| Formula | Symmetry | System | Theory | Remark | Result | observed |
|---|---|---|---|---|---|---|
| Ba₂Au₃ | Cmcm | - | r2SCAN meta-GGA | - | states at Fermi level with spin-orbit coupling 0.53 per eV per atom | - |
| ScSiSe₃ | R3̄ | vacant selenium site (Va_{Se}), growth conditions giving the lowest defect formation energy | r2SCAN+rVV10 with HSE06 band edges | - | formation energy with Fermi level in mid gap 2.40 eV | - |
| Ga4B39N32 | P-3m1 | - | r2SCAN meta-GGA | - | density 2.47 g/cm³; energy above competing phases 57 meV/atom; cohesive energy 6.53 eV/atom; states at Fermi level 0.03 per eV per atom | - |
| chalcopyrite-type zinc germanium phosphide | - | - | HISS+SOC | - | calculated band gap 2.2 eV | band gap 2.05 eV (experimental pseudodirect gap quoted from Landolt-Börnstein) |
| KNO2 | Cm | holes | r2SCAN + spin-orbit coupling | - | highest power factor over relaxation time (300 K) 14 ×10¹⁰ W/(m K² s); highest power factor over relaxation time (600 K) 22 ×10¹⁰ W/(m K² s); highest power factor over relaxation time (900 K) 22 ×10¹⁰ W/(m K² s) | - |
| TbNbO₄ (terbium niobate) | C2/c | (010) surface plane, terminated by 2 O over Tb, from the bulk band edges | r2SCAN meta-GGA | 4f levels left out | surface ionization energy 7.7 eV | - |
| Ni2IrPd | Pmmm | - | r2SCAN meta-GGA | - | mean Bader basin volume (Ni) 10.1 Å³; mean Bader basin volume (Ir) 15.8 Å³; mean Bader basin volume (Pd) 14.8 Å³ | - |
| TaGaOCl₄ | C2 | - | rVV10 | - | volume 23 Å³ per atom | - |
| ScCu | Pnma | (211) surface | r2SCAN meta-GGA | perhaps lowered by a distortion | surface energy 1.4 J/m² | - |
| EuBi₂O₄Br | P4/mmm | at T = 600 K | r2SCAN meta-GGA | - | median free path (heat carriers) 15 nm; median speed (heat carriers) 2.1 km/s; median lifetime (heat carriers) 6.9 ps | - |
| Rb3Ag2CaBr9 | P-3m1 | - | r2SCAN+rVV10 | - | interband ε2 (0.5 eV) 21; interband ε2 (0.75 eV) 10; interband ε2 (1 eV) 7.2; interband ε2 (1.25 eV) 1.9; interband ε2 (1.5 eV) 1.4; interband ε2 (2 eV) 2.6 | - |
| Hf₄PSe₅ | C2/m | - | r2SCAN meta-GGA | - | states at the Fermi level per eV per atom of its element (Hf 5d) 0.52; states at the Fermi level per eV per atom of its element (P 3p) 0.034; states at the Fermi level per eV per atom of its element (Se 4p) 0.11 | - |
| Ag4TeS5 | I4/m | - | PET-OMat-S (machine-learned potential) | - | elastic constant C44 18.15 GPa; highest zone-centre vibration of the computed cell 237.0 cm⁻¹; Poisson's ratio (Hill average) 0.367; longitudinal speed of sound in a polycrystal 3.645 km/s; transverse speed of sound in a polycrystal 1.673 km/s; elastic Debye temperature 207.7 K | - |
| ordered Hf₀.₅Ti₂.₅C₂ | C2/m | - | r2SCAN meta-GGA | - | reflectance (450 nm) 43 %; reflectance (550 nm) 44 %; reflectance (633 nm) 45 %; reflectance (650 nm) 45 % | - |
| Sr₂HgOsO₆ | R3 | - | r2SCAN meta-GGA | - | mean Bader charge (Sr) 1.65 e; mean Bader charge (Hg) 0.83 e; mean Bader charge (Os) 2.55 e; mean Bader charge (O) -1.11 e | - |
| TaO(AsO₄) | P4/n | at T = 600 K | r2SCAN meta-GGA | - | cubic forces at classical thermal displacements percent of harmonic 20; four phonon percent of heat carrying phonons scattering 11; tunnelling percent of conductivity 9 | - |
| LaFe₂Ni₃ | P6/mmm | - | r2SCAN meta-GGA | - | nearest neighbours (Fe–Ni) 2.44 Å; nearest neighbours (La–Fe) 2.98 Å | - |
| K₂Tm(CO₃)(PO₄) | P2₁/m | - | r2SCAN meta-GGA | 4f levels left out | calculated band gap 5.1 eV | - |
| ZrSe₃(001) [P2₁/m]/Ta₂O₅(100) [C2/c] stack | - | - | r2SCAN+rVV10 | - | work of separation 0.359 J/m²; shortest distance across 3.07 Å; interface dipole -0.449 eV | - |
| Mg2Rh2In | Immm | - | r2SCAN meta-GGA | metallic, and in good metals electrons carry most of the heat | bulk over shear modulus 2.89; longitudinal sound speed 4.62 km/s; transverse sound speed 2.25 km/s; mean sound speed 2.52 km/s; Debye temperature 288 K; minimum lattice thermal conductivity 0.74 W/(m K) | - |
| NaLa(CO3)2 | Pmc21 | - | r2SCAN meta-GGA | - | gap slope with pressure 68.3 meV/GPa; calculated gap slope with log volume -5.18 eV; calculated least direct gap slope with log volume -5.31 eV; hydrostatic bulk modulus 75.9 GPa | - |
| Cd₂Hg₂ZnSe₃S₂ | Cm | biaxially strained by +1% in the (100) plane | r2SCAN meta-GGA | - | calculated band gap 0.5 eV | - |
| half-Heusler HfRuSb | - | - | r2SCAN meta-GGA | - | plasma energy 4.2 eV; root mean square Fermi speed 0.36 ×10⁶ m/s; states of both spins at Fermi level 1.06 per eV per atom; electron phonon coupling lambda 0.71; transport electron phonon coupling 0.74; phonon energy below which half of the transport coupling lies 16 meV | - |
| P42/mnm MgSb2O6(100) on F-43m CdTe(100) | - | - | r2SCAN+rVV10 | - | work of separation 0.627 J/m²; shortest distance across 2.31 Å; interface dipole 0.824 eV | - |
| Y₃IrIn₃Ge₂ | P6̄2m | - | r2SCAN meta-GGA | - | permittivity at 633 nm (ε1) 10; permittivity at 633 nm (ε2) 23 | - |
| GaIn₂As₂Sb | I4̄m2 | - | DFT-LDA | - | calculated band gap 0.0 eV | - |
| MnCo₅Ga₄ | P4/mmm | - | r2SCAN meta-GGA | - | interband ε2 (3 eV) 14; interband ε2 (5 eV) 10 | - |
| Cs₂LiYBr₆ (CLYB) | R3̄m | - | r2SCAN+rVV10 | - | energy above hull 0.0 meV/atom; cohesive energy 3.74 eV/atom; density 4.20 g/cm³ | Cs2LiYBr6 (elpasolite, Fm-3m): density 4.15 g/cm³ (single crystal, Ce-doped) |
| MnInCr4Se8 | F-43m | - | r2SCAN meta-GGA | - | mean on site force constant (Mn) 91 N/m; mean on site force constant (In) 122 N/m; mean on site force constant (Cr) 146 N/m; mean on site force constant (Se) 117 N/m | - |
| Fe₂O(CO₃)₂ | C2/c | - | r2SCAN+U+rVV10 shifted to the HSE06 gap | - | refractive index at 589 nm (at 4° from a) 1.82; refractive index at 589 nm (along b) 1.82; refractive index at 589 nm (nearly perpendicular to the ab plane) 1.93 | - |
| CdIn₂SiO₆ | R3 | - | r2SCAN+D3(BJ) | doubtful | hole mass (harmonic mean over directions) 1.577 m_e | - |
| ZrSiO4 | I41/amd | interstitial H | HSE06 hybrid DFT | - | metastable transition level above valence band (+1/0) 5.81 eV; metastable transition level below conduction band (+1/0) 0.64 eV; metastable transition level above valence band (0/-1) 3.63 eV; metastable transition level below conduction band (0/-1) 2.82 eV | - |